{"compound": "thortveitite-type cobalt(II) pyroarsenate", "system": "at 5 GPa", "experiment": "Co2As2O7 (P-1) at ambient pressure: volume 11.81 Å³/atom (295 K, diffraction)", "method": "SevenNet-0 (machine-learned potential)", "volume [Å³ per atom]": 12}
{"compound": "Au (gold)", "space_group": "Im-3m", "experiment": "Au (Fm-3m): volume 16.96 Å³/atom (diffraction)", "method": "SG4", "volume [Å³ per atom]": 17}
{"compound": "AuGeAs", "space_group": "R3m", "method": "PBEsol+D3", "volume [Å³ per atom]": 23}
{"compound": "CdPb2ZnO4", "space_group": "Imm2", "system": "at 2.5 GPa", "method": "hybrid DFT (HSE06)", "volume [Å³ per atom]": 18}